- rutile iridium oxide, at 4.5 GPa: DFT (PBEsol) volume 10 Å³/atom; vs observed: IrO2 (P42/mnm) at ambient pressure: volume = 10.68 Å³/atom (diffraction)
- Zn4MgO5 (I-4m2, #119): DFT (r2SCAN) mean electron mass 0.23 m_e
- HfCdBi2O6 (R3, #146): r²SCAN with spin-orbit coupling spin splitting at the valence edge in r2SCAN 15 meV, spin splitting at the conduction edge in r2SCAN 362 meV, Rashba coefficient of the conduction edge in r2SCAN 1.18 eV Å, share of the conduction edge's spins on one axis in r2SCAN 97 %, overall share of the conduction edge's spins on one axis in r2SCAN 88 %
- copper zinc silicon selenide (I-4, #82): hybrid DFT (HSE06) calculated smallest direct gap 1.929 eV; vs observed: Cu2ZnSiSe4 (wurtz-stannite, Pmn21): smallest direct gap = 2.35 eV (300 K)